Calculated properties

Within DFT (r2SCAN), NaBaP (P4/nmm) (remark: without LO-TO splitting) is found to have a maximum zone-center phonon frequency (no LO-TO splitting) of 212 cm⁻¹.

Within DFT (PBEsol), the Li-Cu compound Li3Cu (#221) (remark: without LO-TO splitting) is found to have a maximum zone-center phonon frequency (no LO-TO splitting) of 430 cm⁻¹.

Within DFT (PBEsol), the Mo-Al compound MoAl3 (#221) (remark: without LO-TO splitting) is found to have a maximum zone-center phonon frequency (no LO-TO splitting) of 352 cm⁻¹.

HgVO3 (mercury vanadium oxide) (#2) was studied in r2SCAN+rVV10 (remark: without LO-TO splitting), where its maximum zone-center phonon frequency (no LO-TO splitting) equals 995 cm⁻¹.

ZrWTi2C4 (zirconium tungsten titanium carbide) (#119) was studied in PET-MAD-S 1.6 (machine-learned potential) (remark: without LO-TO splitting), where its maximum zone-center phonon frequency (no LO-TO splitting) equals 695 cm⁻¹.

the Ni-Cu-Sn compound NiCuSn (#107) was studied in DFT (PBEsol) (remark: without LO-TO splitting), where its maximum zone-center phonon frequency (no LO-TO splitting) equals 222 cm⁻¹.

Within r2SCAN+rVV10, Cs2NaSbS4 (#121) (remark: without LO-TO splitting) is found to have a maximum zone-center phonon frequency (no LO-TO splitting) of 367 cm⁻¹.

full-Heusler TiNi2Sn (pressure: 2 GPa) was studied in DFT (PBEsol) (remark: without LO-TO splitting), where its maximum zone-center phonon frequency (no LO-TO splitting) equals 222 cm⁻¹.

Within DFT (r2SCAN), rock salt scandium monoarsenide (#225) ((001) biaxial strain, ε = +2.4%) (remark: without LO-TO splitting) is found to have a maximum zone-center phonon frequency (no LO-TO splitting) of 245 cm⁻¹.

Within DFT (PBEsol), alpha-elemental boron (#166) ((0001) biaxial strain, ε = -3%) (remark: without LO-TO splitting) is found to have a maximum zone-center phonon frequency (no LO-TO splitting) of 1223 cm⁻¹.

Within DFT (r2SCAN), Ir2CuAl (P3m1) (remark: without LO-TO splitting) is found to have a maximum zone-center phonon frequency (no LO-TO splitting) of 346 cm⁻¹.

IrI2Cl (#12) was studied in r2SCAN+rVV10 (remark: without LO-TO splitting), where its maximum zone-center phonon frequency (no LO-TO splitting) equals 279 cm⁻¹.

hexagonal cadmium(II) telluride was studied in DFT (PBEsol) (remark: without LO-TO splitting), where its maximum zone-center phonon frequency (no LO-TO splitting) equals 145 cm⁻¹. As measured, CdTe (F-43m) has a highest zone-centre phonon of 141 cm⁻¹ (Raman scattering).

KLiHfTe3 (P21/m) was studied in DFT (r2SCAN) (remark: without LO-TO splitting), where its maximum zone-center phonon frequency (no LO-TO splitting) equals 367 cm⁻¹.

Within DFT (PBEsol), GaAl2BN4 (#121) (remark: without LO-TO splitting) is found to have a maximum zone-center phonon frequency (no LO-TO splitting) of 807 cm⁻¹.

Within r2SCAN+D4, CdSO4 (Cmcm) (remark: without LO-TO splitting) is found to have a maximum zone-center phonon frequency (no LO-TO splitting) of 1237 cm⁻¹.

Within DFT (PBEsol), 3C-carborundum (applied [001]–[110] shear of +3.6%) (remark: without LO-TO splitting) is found to have a maximum zone-center phonon frequency (no LO-TO splitting) of 806 cm⁻¹. Experimentally, unstrained SiC (3C (zinc blende), F-43m) has a highest zone-centre phonon of 797.5 cm⁻¹ (292 K, FTIR reflectance).

the Ti-Ag-Al compound TiAgAl2 (#187) was studied in PET-OMat-S (machine-learned potential) (remark: without LO-TO splitting), where its maximum zone-center phonon frequency (no LO-TO splitting) equals 318 cm⁻¹.

NiAs-type nickel sulphide ((11-20) biaxial strain, ε = +2.4%) was studied in PET-OMat-S (machine-learned potential) (remark: without LO-TO splitting), where its maximum zone-center phonon frequency (no LO-TO splitting) equals 276 cm⁻¹. As measured, unstrained NiS (R3m) has a highest zone-centre phonon of 370 cm⁻¹ (Raman).

Within DFT (PBEsol), ScAlN2 (P4/nmm) (remark: without LO-TO splitting) is found to have a maximum zone-center phonon frequency (no LO-TO splitting) of 771 cm⁻¹.

Within DFT-LDA, delafossite ScCuO2 (#166) (remark: without LO-TO splitting) is found to have a maximum zone-center phonon frequency (no LO-TO splitting) of 719 cm⁻¹.

Within r2SCAN+rVV10, SnBrF (#129) (remark: without LO-TO splitting) is found to have a maximum zone-center phonon frequency (no LO-TO splitting) of 269 cm⁻¹.

Within DFT (PBE), NaCl-type lithium hydride (remark: without LO-TO splitting) is found to have a maximum zone-center phonon frequency (no LO-TO splitting) of 586 cm⁻¹. In experiments on it, the highest zone-centre phonon is 592.4 cm⁻¹.

Within DFT (PBEsol), RbCaAs (rubidium calcium arsenide) (#129) (remark: without LO-TO splitting) is found to have a maximum zone-center phonon frequency (no LO-TO splitting) of 222 cm⁻¹.

rock-salt TaC (Fm-3m) (at 6 GPa) was studied in DFT (PBEsol) (remark: without LO-TO splitting), where its maximum zone-center phonon frequency (no LO-TO splitting) equals 584 cm⁻¹.

Within MACE-MPA-0 (machine-learned potential), BaK2S2 (barium potassium sulfide) (#164) (remark: without LO-TO splitting) is found to have a maximum zone-center phonon frequency (no LO-TO splitting) of 191 cm⁻¹.

CsCuZrS3 (Cmcm) was studied in DFT (r2SCAN) (remark: without LO-TO splitting), where its maximum zone-center phonon frequency (no LO-TO splitting) equals 341 cm⁻¹.

Within DFT (PBEsol), KTaO3 (potassium metatantalate) (#221) ((001) biaxial strain, ε = -0.75%) (remark: without LO-TO splitting) is found to have a maximum zone-center phonon frequency (no LO-TO splitting) of 560 cm⁻¹. Experimentally, unstrained KTaO3 (cubic perovskite, Pm-3m) has a highest zone-centre phonon of 838 cm⁻¹ (232 K, infrared reflectance).

Within DFT (PBEsol), B3 beryllium telluride (pressure: 6 GPa) (remark: without LO-TO splitting) is found to have a maximum zone-center phonon frequency (no LO-TO splitting) of 527 cm⁻¹. Experiment gives BeTe (F-43m) a highest zone-centre phonon of 461 cm⁻¹ (film, Raman scattering).

Rb2BaSnF6 (R3) was studied in DFT (r2SCAN) (remark: without LO-TO splitting), where its maximum zone-center phonon frequency (no LO-TO splitting) equals 382 cm⁻¹.

IrPtSi2 (iridium platinum silicide) (#123) was studied in PET-OMat-S (machine-learned potential) (remark: without LO-TO splitting), where its maximum zone-center phonon frequency (no LO-TO splitting) equals 353 cm⁻¹.

Within DFT (PBEsol), WC-type molybdenum monocarbide (remark: without LO-TO splitting) is found to have a maximum zone-center phonon frequency (no LO-TO splitting) of 608 cm⁻¹.